First-principles data

Q: What does r2SCAN give for InZn2PSe2 [P3m1, trigonal]?
A: The electronic permittivity by r2SCAN is 7.42.

Q: What does r2SCAN give for ordered Zr0.75Ti0.25O2 [P2_1, monoclinic]?
A: The electronic permittivity by r2SCAN is 5.35.

Task: estimate the r2SCAN result for Zn2SiTe4 [I-42m, tetragonal].
Answer: electronic permittivity by r2SCAN 8.23

Task: estimate the r2SCAN result for rubidium lanthanum selenide (RbLaSe4) [P4/nbm, tetragonal].
Answer: electronic permittivity by r2SCAN 6.10

Task: estimate the r2SCAN result for TlCs2As3P4 [Pnma, orthorhombic].
Answer: electronic permittivity by r2SCAN 6.28

Q: What does r2SCAN give for Ba2NdAlO5 [P21]?
A: The electronic permittivity by r2SCAN is 3.71.

Task: estimate the r2SCAN result for yttrium silver telluride (YAgTe2) [P-42_1m, tetragonal].
Answer: electronic permittivity by r2SCAN 9.74

Q: What does r2SCAN give for sulvanite-type VCu3Te4 [P-43m, cubic]?
A: The electronic permittivity by r2SCAN is 10.61.

Task: estimate the r2SCAN result for Ga2ZnO4 spinel.
Answer: electronic permittivity by r2SCAN 3.83
In experiments on it, the electronic permittivity is 3.78 (single crystal, infrared ellipsometry).

Q: What does r2SCAN give for yttrium aluminum nitride (YAlN2) [Pna2_1, orthorhombic]?
A: The electronic permittivity by r2SCAN is 5.37.

Task: estimate the r2SCAN result for calcium tin sulfide (Ca2SnS4) [Fdd2, orthorhombic].
Answer: electronic permittivity by r2SCAN 6.85

Q: What does r2SCAN give for ordered MgTe0.5S0.5 [R3m, rhombohedral]?
A: The electronic permittivity by r2SCAN is 4.50.

Task: estimate the r2SCAN result for K2NaSbSeS3 [Cmc21].
Answer: electronic permittivity by r2SCAN 4.14

Q: What does r2SCAN give for C [Immm]?
A: The electronic permittivity by r2SCAN is 5.26.
When C (Fd-3m) is measured, the electronic permittivity is 5.7.